a Pourbaix diagram (r²SCAN, with tabulated energies of ions and oxides) gives B20 AlPt [P213, #198] (pH: 7) a driving force to decompose in water at pH 7 and 1.23 V of 3.47 eV per atom, a share of its atoms other than O and H that dissolve or leave as gas at pH 7 and 1.23 V of 0.00 % and a volume of the solids with oxygen that it turns into at pH 7 and 1.23 V, over its own of 2.7.